DFT results

r²SCAN+rVV10 with HSE06 band edges predicts that Co at the Zn position (Co_{Zn}) in tetragonal Ag2ZnSiTe4 (space group I-4, No. 82) has an unpaired electron number in the q = 0 state of 3 and an unpaired electron number in the q = -1 state of 2. r²SCAN+rVV10 gives P-6m2 WN(0001) on Pca21 ZrO2(210) (remark: this method failed a lab check: work of separation) a work of interfacial separation of 2.29 J m⁻². r²SCAN+U gives rhombohedral Ni3TeO6 (space group R3, No. 146) an AFM–PM transition temperature T_N of 33 K, a T_ord (mean field) of 55 K, a paramagnetic Curie–Weiss temperature of -31 K, a bandwidth of spin-wave excitations of 20 meV and a spin-wave velocity along the fastest direction of 3.5 km s⁻¹. As measured, Ni3TeO6 (R3) has a Néel temperature of 52 K (roughly, by magnetometry, on a single crystal) and a Curie-Weiss temperature of -49 K (from the magnetic susceptibility). r²SCAN shifted to the HSE06 gap gives monoclinic Cs3Sr2PaO6 (space group C2/m, No. 12) a n(589 nm, E ⊥ ab) of 1.88, a refractive index for 589 nm light polarised parallel to the a-axis of 1.90 and a RI at 589 nm (along b) of 1.90.